Calculated properties

CuTcI₆ in #12; HSE06; calculated band gap Eg 0.16 eV
C₂₄H₂₄Cl₆Sb in #2; r²SCAN+rVV10; calculated band gap Eg 0.00 eV
ZnBe₃Te₄ in #160; DD-r²SCANH with spin-orbit coupling; calculated band gap Eg 2.47 eV
trigonal Mg₃Sb₂; HSE06; calculated band gap Eg 0.62 eV [experiment: band gap = 0.82 eV (hexagonal)]
Al₅As₂Sb₃ in #119, under biaxial strain of -2% in the (001) plane; HSE06; calculated band gap Eg 1.42 eV
LiTaIrAl in #216; WC; calculated band gap Eg 0.42 eV
MgNiRh₄In₂ in #123; HSE06; calculated band gap Eg 0.00 eV
Ra₃Y₂Cu₂PtO₁₀ in #12; HSE06; calculated band gap Eg 3.33 eV
Mg3Y6Cu2Ni in Cmmm, +1% biaxial strain in the (010) plane, other dimensions held; r²SCAN+rVV10; calculated band gap Eg 0.00 eV
Ga₂Al₄P₃As₃ in #156; LDA; calculated band gap Eg 1.12 eV
TaVPd in #99, at 4.5 GPa; r²SCAN+rVV10; calculated band gap Eg 0.00 eV
LuAgO₂ in #194; optB88-vdW+U; calculated band gap Eg 2.22 eV
SnGeS₃ in #14; r²SCANh; calculated band gap Eg 2.55 eV [experiment: band gap = 2.23 eV]
YAlTeO6 in P-31c; TASK; calculated band gap Eg 5.29 eV
Pd3PtAu2 in P4/mmm; HSE06; calculated band gap Eg 0.00 eV
BaSrAg₂P₂ in #164; HSE06; calculated band gap Eg 0.74 eV
Rb2LiRhF6 in Fm-3m; HSE06; calculated band gap Eg 4.44 eV
CaLu2O4 in Fd-3m; CAM-B3LYP; calculated band gap Eg 8.52 eV
Y₂Mo₂Ge₂C in #12; MS-B86bl; calculated band gap Eg 0.00 eV
SiC in #44, at 15 GPa; GW (G0W0 from HSE06); calculated band gap Eg 1.34 eV [experiment: SiC (P63mc) at ambient pressure: band gap = 3.33 eV (optical)]
VMo₂Si in #40; r2SCAN; calculated band gap Eg 0.00 eV
Ni₂B in #140, under biaxial strain of +2% in the (001) plane; HSE03; calculated band gap Eg 0.00 eV [experiment: unstrained Ni2B (I4/mcm): band gap = 0 eV (metallic, no gap)]
YPt₂GaGe(100) slab in #129, 6.2 Å thick film; r2SCAN; calculated band gap Eg 0.00 eV
C₆H₉InF₃NO in #14; RS-DDH; calculated band gap Eg 6.65 eV
Lu₄C₇ in #14; r2SCAN; calculated band gap Eg 0.00 eV
Pb₃Bi₂Te₆ in #166; HSE06; calculated band gap Eg 1.00 eV
PbSiGe₆C₂ in #44, 1/1 SL; rSCAN; calculated band gap Eg 0.00 eV
SiSTe in #166; rev-vdW-DF2; calculated band gap Eg 0.00 eV
Y4MgV3O12 in P-1; HSE06; calculated band gap Eg 2.00 eV
Cd3PbSeTe3 in P3m1; r²SCAN0; calculated band gap Eg 2.10 eV
AuAg₆ in #166; r²SCAN+D3(BJ); calculated band gap Eg 0.00 eV
ScAgNiGa in P-6m2; HSEsol; calculated band gap Eg 0.00 eV